{"compound": "Na2Cu2TiSe4", "space_group": "C2/m", "method": "r2SCAN", "magnetic moment [μB per atom]": 0.01}
{"compound": "MnTaGaC (manganese tantalum gallium carbide)", "space_group": "P-3m1", "method": "rev-vdW-DF2", "magnetic moment [μB per atom]": 0.55}
{"compound": "BaCuFeF7", "space_group": "Cc", "method": "r2SCAN+U", "magnetic moment [μB per atom]": 0.00}
{"compound": "CsTl2TiI6 (cesium thallium titanium iodide)", "space_group": "P1", "method": "r2SCAN+U+rVV10", "magnetic moment [μB per atom]": 0.10}
{"compound": "Yb5Si3", "space_group": "P63/mcm", "method": "r2SCAN", "magnetic moment [μB per atom]": 0.17}
{"compound": "Sr3AcFe2O8 (strontium actinium iron oxide)", "space_group": "Amm2", "method": "r2SCAN+U", "magnetic moment [μB per atom]": 0.00}
{"compound": "B8 MgTe", "method": "r2SCAN+rVV10", "magnetic moment [μB per atom]": 0.00}
{"compound": "Ge3W4Te8I6", "space_group": "P312", "method": "r2SCAN+rVV10", "magnetic moment [μB per atom]": 0.00}
{"compound": "USeI", "space_group": "Pmmn", "method": "r2SCAN+rVV10", "magnetic moment [μB per atom]": 0.00}
{"compound": "Li4Fe3Cr3Nb2O16", "space_group": "Cm", "method": "r2SCAN+U", "remark": "the magnetic order is undecided", "magnetic moment [μB per atom]": 0.29}
{"compound": "FeSn22SbO48", "space_group": "Cmm2", "method": "r2SCAN", "remark": "the magnetic order is undecided", "magnetic moment [μB per atom]": 0.07}
{"compound": "Au2InSn2Si3 (gold indium tin silicide)", "space_group": "R-3m", "method": "r2SCAN", "magnetic moment [μB per atom]": 0.00}
{"compound": "ThAu2Cd intermetallic", "space_group": "Fm-3m", "method": "r2SCAN", "magnetic moment [μB per atom]": 0.00}
{"compound": "MnInF6", "space_group": "R-3m", "method": "r2SCAN", "magnetic moment [μB per atom]": 0.27}
{"compound": "Sc2CuSi", "space_group": "P21/m", "method": "r2SCAN", "magnetic moment [μB per atom]": 0.20}
{"compound": "CuMnO2 (copper manganese oxide)", "space_group": "C2/m", "method": "r2SCAN+U", "magnetic moment [μB per atom]": 0.00}
{"compound": "SrRuO3", "space_group": "I4/mcm", "method": "LDA", "magnetic moment [μB per atom]": 0.26, "measured": "SrRuO3 (orthorhombic perovskite, Pnma): saturation moment per atom = 0.32 μB (single crystal, magnetization)"}
{"compound": "Ag2PbCuBr6 (silver lead copper bromide)", "space_group": "P1", "method": "r2SCAN+rVV10", "magnetic moment [μB per atom]": 0.10}
{"compound": "Eu4As2O", "space_group": "I4/mmm", "method": "PBEsol+U", "magnetic moment [μB per atom]": 4.00}
{"compound": "CdAl2S4 (cadmium aluminum sulfide)", "space_group": "R3m", "method": "r2SCAN+rVV10", "magnetic moment [μB per atom]": 0.00}
{"compound": "Sr20Au7InO32 (strontium gold indium oxide)", "space_group": "I-42m", "method": "r2SCANh", "magnetic moment [μB per atom]": 0.00}
{"compound": "CrRh3 intermetallic", "space_group": "Pm-3m", "method": "r2SCAN", "magnetic moment [μB per atom]": 0.00}
{"compound": "GdAl2Si2 (gadolinium aluminum silicide)", "space_group": "P-3m1", "method": "r2SCAN", "magnetic moment [μB per atom]": 1.44}
{"compound": "rock-salt GeSe", "space_group": "Fm-3m", "method": "r2SCAN", "magnetic moment [μB per atom]": 0.00}
{"compound": "Ti5Zn2Al intermetallic", "space_group": "I4/mmm", "method": "r2SCAN", "magnetic moment [μB per atom]": 0.29}
{"compound": "Ni3GeO5", "space_group": "P-1", "method": "r2SCAN+U", "magnetic moment [μB per atom]": 0.22}
{"compound": "MgMn(CO3)2", "space_group": "R-3", "method": "r2SCAN+U", "magnetic moment [μB per atom]": 0.00}
{"compound": "CrGaB2O6", "space_group": "R-3", "method": "PBEsol", "magnetic moment [μB per atom]": 0.30}
{"compound": "Pd8Mn intermetallic", "space_group": "I4/mmm", "method": "AM05", "magnetic moment [μB per atom]": 0.59}
{"compound": "HgNiPaSe3 (mercury nickel protactinium selenide)", "space_group": "P-1", "method": "r2SCAN+rVV10", "magnetic moment [μB per atom]": 0.00}
{"compound": "Na3Pu3TeS8", "space_group": "R-3m", "method": "r2SCAN", "magnetic moment [μB per atom]": 1.00}
{"compound": "CaScCCl", "space_group": "P63mc", "method": "r2SCAN", "magnetic moment [μB per atom]": 0.00}